| Formula | Symmetry | Theory | Remark | Result | measured |
|---|---|---|---|---|---|
| monoclinic Cr3Fe2MgO8 | Cm | r2SCAN+U | - | effective mass of electrons 37.00 mₑ | - |
| orthorhombic Ba5P2O2 | Ima2 | r2SCAN+rVV10 and r2SCAN | signs depend on the cell's orientation | piezoelectric strain constant d15 -4.3 pC/N; piezoelectric strain constant d24 -4.9 pC/N; piezoelectric strain constant d31 -17.2 pC/N; piezoelectric strain constant d32 -6.6 pC/N; piezoelectric strain constant d33 26.0 pC/N | - |
| monoclinic ordered Sr0.5Ca0.5In2SbAs | P2_1/m | HSE06+D3 | - | calculated band-gap energy 0.67 eV | - |
| orthorhombic AuCuRb2F8 | Immm | r2SCAN | - | hole effective mass along the b axis 4.6 mₑ; effective mass of holes in the a direction 14 mₑ | - |
| monoclinic Nb7LaO12 | P2_1/c | r2SCAN | - | conduction-band density-of-states effective mass 3.8 mₑ; effective DOS Nc (T = 300 K) 1.9e+20 cm^-3; gap to the next-higher conduction band 0.00 eV; hole eff. mass 2.6 mₑ; m*_DOS,h 2.2 mₑ; NV (300 K) 8.2e+19 cm^-3 | - |
| tetragonal AlAgTe2 | I-42d | GW (G₀W₀@r2SCAN) | - | calculated direct band gap 2.31 eV; quasiparticle renormalization factor Z at the VBM 0.78; renormalisation factor Z at the conduction-band minimum 0.80; calculated band gap including spin-orbit coupling 2.16 eV; calculated direct gap Eg,dir with spin-orbit coupling included 2.16 eV | band gap = 2.2 eV (chalcopyrite), band gap = 2.27 eV (300 K, room-temperature measurement quoted from Tell et al.) |
| monoclinic TiTe3 | P2_1/m | r2SCAN+D3(BJ) | - | formation energy -0.58 eV/atom | - |
| tetragonal AlPt12Sc3 | P4/mmm | r2SCAN | - | σ_abs/V for a small spherical nanoparticle in water at λ = 400–700 nm 7.8 μm²/μm³; σ_abs/V for a small spherical nanoparticle in water at λ = 700–1350 nm 4.6 μm²/μm³ | - |